First-principles data

According to PBE0, β-FeB has an incompressibility of 171 GPa. In the lab, FeB (Pnma) shows a bulk modulus of 248 GPa (powder, X-ray diffraction in a diamond anvil cell to 24 GPa).

According to r²SCAN, Sc2Pt7Al12 (P-6) has an electronic DOS at the Fermi energy of 0.33 per eV per atom.

At the r2SCAN+rVV10 level, K2AgP (Cmcm) shows a hole effective mass along the c axis of 2.5 m₀, a mh* (∥ b) of 2.7 m₀ and an effective mass of holes in the a direction of 5.5 m₀.

At the r²SCAN level, ScIrAl (Pnma) shows a real part of the dielectric function at 633 nm of 6.0 and an imaginary part of the dielectric function at 633 nm of 21.

According to r²SCAN, ScHf3S6 (C2/m) has a rigidity modulus of 54.5 GPa, a Young's modulus of 135 GPa, a lateral contraction ratio ν of 0.23, a crystal density of 6.41 g cm⁻³, a bulk modulus of 83.8 GPa and a universal anisotropy of 0.44.

According to r²SCAN, CaAuIn3 (P2_1/m) has a Drude plasma energy ħΩ_p of 4.44 eV, a √⟨v_F²⟩ of 7.62 ×10⁵ m/s, a λ × ρ0 of 20.5 ×10⁻¹⁶ Ω m², a minimum plasma frequency of 3.68 eV, a largest principal plasma frequency of 4.93 eV and a resistivity × MFP along the best axis of 17.5 ×10⁻¹⁶ Ω m².

According to r²SCAN, La2HfRh4As3 (P-4m2) has a spectral position of the reflectivity minimum of 520 nm and a dip reflectance of 43 %.

At the r²SCAN level, MgHf4N5 (I4/m) shows a rigidity modulus of 182 GPa and a Young's modulus of 442 GPa.

According to vdW-DF2, Mg2YSi2 (I4/mmm) (remark: doubtful: it includes the strain energy of another functional's geometry) has a ΔHf of -0.26 eV per atom.

At the r²SCAN level, Sc7Cu2Te2 (Imm2) shows an electronic DOS at the Fermi energy of 0.76 per eV per atom.

At the r²SCAN level, PrNiSb2 (P4/nmm) shows a real part of the dielectric function at 633 nm of -0.46 and an imaginary part of the dielectric function at 633 nm of 10.

According to r²SCAN, Cu3Ni3Sn2 (Pm) ((010) in-plane biaxial strain of +2.4%, no out-of-plane cell relaxation) has a near-Fermi-level density of states (DOS, window half-width ≈ 0.2 eV) of 0.498 states/eV per atom, a total energy per atom referenced to zero strain of 14.80 meV per atom and an average in-plane stress (σxx + σyy)/2 (tensile > 0) of 7.183 GPa.

According to r²SCAN, the (11-20) facet of LaYAsSb (R3m) (slab thickness = 4.3 Å) has a surface electron affinity χ of 3.16 eV.

According to r2SCAN+rVV10, monoclinic SF6 has a mh* (∥ b) of 14 m₀ and an effective mass of holes along c* of 33 m₀.

At the r²SCAN level, Mg5AgIn4 (P4/mmm) shows a ρλ figure of merit along the worst transport axis of 11.5 ×10⁻¹⁶ Ω m².

At the r2SCAN+rVV10 level, CH3NdO7S (P4_1) shows an incompressibility of 46 GPa.

According to r2SCAN shifted to the HSE06 gap, BaAg2S2 (I4/mmm) has a static refractive index n(0) of 2.60, a high-frequency relative permittivity of 6.75, an index of refraction n for 589 nm light of 2.98, a Δn(λ → ∞) of 0.201, a birefringence Δn at 589 nm of 0.432 and a direct absorption edge (α = 1 μm⁻¹) of 2.07 eV.

According to r2SCAN+rVV10, a rhombohedral InSe(0001)/orthorhombic BaI2(001) stack has a work of separation of 0.207 J m⁻², a d_min (film–substrate) of 3.56 angstrom and a dipole-induced potential shift at the interface of -0.161 eV.

At the r2SCAN+rVV10 level, Tl2RuBrCl5 (Fmm2) shows a largest magnetic moment from the spin density integrated over an atomic sphere of 1.28 Bohr magnetons.

At the r²SCAN level, K5H4Cl (R-3m) shows a ⟨V_Bader⟩(K) of 23.9 Å³, a ⟨V_Bader⟩(H) of 22.3 Å³ and a ⟨V_Bader⟩(Cl) of 36.6 Å³.

According to HSE, holes in Sm4N2S3 (C2/m) has a Seebeck coefficient at 600 K and a carrier concentration of 1e+18 cm⁻³ of 600 μV/K, a Seebeck coefficient at 600 K and a carrier concentration of 1e+19 cm⁻³ of 403 μV/K, a Seebeck coefficient at 600 K and a carrier concentration of 1e+20 cm⁻³ of 214 μV/K and a Seebeck coefficient at 600 K and a carrier concentration of 1e+21 cm⁻³ of 68 μV/K.

According to r²SCAN, NaGaO2 (Pna21) (at 300 K) has a lattice heat conductivity of 9.4 W/(m K), an isotopically pure lattice thermal conductivity of 9.5 W/(m K), a lattice thermal conductivity of a polycrystal with 100 nm grains of 6.0 W/(m K), a lattice component of thermal diffusivity of 3.8 mm²/s, a CV of 2.48 MJ/(m³ K) and a heat-capacity-weighted mean anharmonic linewidth relative to frequency (%) of 1.8.

According to r²SCAN, Ca5Pd2Sb (I4/mcm) has a ρλ figure of merit along the worst transport axis of 50.2 ×10⁻¹⁶ Ω m².

At the SCAN level, LaRh (Cmcm) shows a ΔHf of -0.79 eV per atom. In the lab, LaRh (Cmcm) shows a formation enthalpy of -113 kJ/mol (298 K, high temperature calorimetry).